DFT results

Formula, Symmetry, Theory, Electron-phonon coupling parameter λep, Relative contribution of the three lowest phonon branches to λ [%], Tc [K], Anisotropic superconducting transition temperature [K], Sommerfeld constant γ including the electron-phonon factor (1 + λ) [mJ/(K² mol of formula units)], Spin-summed Fermi-level DOS [per eV per atom], lab value
FeSi-type AlPt, -, DFT-r2SCAN, 0.15, 27, 0.00, 0.00, 0.68, 0.13, "Sommerfeld coefficient = 0.86 mJ/(mol K²) (roughly, at low temperatures, from the heat capacity, on a single crystal)"
LaRh3Si2, Imma, DFT-r2SCAN, 0.13, 24, 0.00, 0.00, 2.4, 0.15, "Sommerfeld coefficient = 3 mJ/(mol K²) (below about 7 K, from the heat capacity, on a polycrystal)"
lanthanum nickel phosphide La6Ni6P17, "I-43m, No. 217", DFT-r2SCAN, 0.21, 9, 0.00, 0.00, 18, 0.22, "Sommerfeld coefficient = 45 mJ/(mol K²) (polycrystal, adiabatic calorimetry)"
palladium silicide Pd2Si, "I4/mmm, No. 139", DFT-r2SCAN, 0.27, 61, 0.00, 0.00, 2.9, 0.32, Pd2Si (P-62m): Sommerfeld coefficient = 1.659 mJ/(mol K²) (low-temperature specific heat)
scandium nickel carbide Sc3NiC4, "Immm, No. 71", DFT-r2SCAN, 0.27, 16, 0.00, 0.00, 5.2, 0.22, Sommerfeld coefficient = 7.704 mJ/(mol K²) (specific heat)
gamma-CuTi, -, DFT-r2SCAN, 0.31, 36, 0.00, 0.00, 3.7, 0.60, "Cu0.5Ti0.5 (alloy, amorphous): Sommerfeld coefficient = 4.24 mJ/(mol K²) (melt-spun ribbon, pulse calorimetry)"